Simulation summary

Within r2SCAN+SOC, tetragonal ordered Ba<sub>0.8</sub>Ca<sub>0.2</sub>Te in I4/mmm is found to have a volume of 42.0 Å3/atom.

Within B3LYP, orthorhombic GeS in Pnma is found to have a volume of 27.5 Å3/atom. In experiments on it, the volume is 20.48 Å³/atom (diffraction).

MgCuAl in Cmcm was studied in GAM (remark: doubtful: it relaxed to a cell whose proportions differ from the given one's by over 8%), where its volume equals 16.0 Å3/atom.

Within DFT (r2SCAN), tetragonal Al<sub>2</sub>BeTe<sub>4</sub> in I-4 is found to have a volume of 29.2 Å3/atom.

Within hybrid DFT (HSE06), BeCdHgTe3 in Cm is found to have a volume of 30.4 Å3/atom.

Zr3Te in I-4 was studied in DFT (r2SCAN), where its volume equals 23.0 Å3/atom.

hexagonal Lu in P6<sub>3</sub>/mmc was studied in r2SCAN+D4, where its volume equals 29.1 Å3/atom. As measured, it has a volume of 29.50 Å³/atom (diffraction).

Within DFT (PBEsol), tetragonal AlMoW<sub>2</sub> in P4<sub>2</sub>/mmc is found to have a volume of 15.1 Å3/atom.

orthorhombic ordered In<sub>0.25</sub>Al<sub>0.75</sub>P<sub>0.75</sub>Sb<sub>0.25</sub> in Pmm2 (+3% biaxial strain in the (001) plane) was studied in DFT (LDA), where its volume equals 23.6 Å3/atom.

Within r2SCAN+rVV10, orthorhombic PtF<sub>6</sub> in Pnma is found to have a volume of 12.7 Å3/atom.

Within PET-MAD-S 1.6+D3(BJ) (machine-learned potential), orthorhombic CdCu<sub>2</sub>SiSe<sub>2</sub>Te<sub>2</sub> in Fmm2 is found to have a volume of 24.7 Å3/atom.

Within r2SCAN+rVV10, orthorhombic TaBa<sub>3</sub>P<sub>3</sub>O in Pnma is found to have a volume of 30.0 Å3/atom.

Within PET-OMAD-S (machine-learned potential), scheelite WCaO<sub>4</sub> is found to have a volume of 12.8 Å3/atom. In experiments on it, the volume is 13.04 Å³/atom (298 K, diffraction).

Within r2SCAN+rVV10, monoclinic Ba<sub>3</sub>OS<sub>2</sub> in C2/c is found to have a volume of 30.2 Å3/atom.

trigonal ordered ZnS<sub>0.5</sub>Se<sub>0.5</sub> in P3m1 (at 1 GPa) was studied in LDA+U, where its volume equals 19.4 Å3/atom.

PrPdSn in P-62m was studied in DFT (r2SCAN), where its volume equals 23.4 Å3/atom. In experiments on PrPdSn (Pnma), the volume is 23.26 Å³/atom (diffraction).

orthorhombic HgP<sub>2</sub> in Pna2<sub>1</sub> was studied in PET-OMat-S (machine-learned potential), where its volume equals 23.9 Å3/atom.

MgGa2S2Te2 in C2 was studied in DFT (LDA), where its volume equals 25.8 Å3/atom.

Within DFT (r2SCAN), tetragonal ordered Mg<sub>0.5</sub>Zn<sub>0.5</sub>Cu<sub>2</sub>Al in P4/mmm is found to have a volume of 13.2 Å3/atom.

Within r2SCAN+rVV10, rhombohedral SrTl<sub>4</sub>Br<sub>6</sub> in R-3c is found to have a volume of 34.6 Å3/atom.

Within DFT (r2SCAN), monoclinic TiSe<sub>2</sub>O<sub>6</sub> in P2<sub>1</sub>/c is found to have a volume of 14.1 Å3/atom. In the lab, it shows a volume of 13.75 Å³/atom (diffraction).

tetragonal ordered Cd<sub>0.5</sub>Zn<sub>0.5</sub>GeBi<sub>2</sub> in I-4 (-1.5% biaxial strain in the (001) plane) was studied in hybrid DFT (HSE06), where its volume equals 32.8 Å3/atom.

Within r2SCAN+rVV10, orthorhombic C<sub>5</sub>H<sub>6</sub>Br<sub>2</sub>N<sub>2</sub>O<sub>2</sub> in Pnma is found to have a volume of 11.4 Å3/atom. In experiments on it, the volume is 12.37 Å³/atom (291 K, diffraction).

Within r2SCAN+rVV10, monoclinic Bi<sub>3</sub>In<sub>2</sub>Ca in C2/c is found to have a volume of 29.1 Å3/atom.